Calculated properties

When indium metal [I4/mmm, #139] is calculated with RPBE, the effective isotropic shear modulus μ is 4.08 GPa, the isotropic modulus of elasticity E is 11.7 GPa, the ν (polycrystalline) is 0.436, the C11 is 39.6 GPa, the C12 is 22.7 GPa and the C13 is 29.6 GPa. When it is measured, the shear modulus is 3.68 GPa (A6), the Young's modulus is 11 GPa (293 K), the Poisson's ratio is 0.45 (polycrystal, ultrasonic pulse-echo), the C11 is 45.35 GPa (bct, single crystal, 300 K), the C12 is 39.5 GPa (single crystal, 293 K) and the C13 is 40.51 GPa (tetragonal).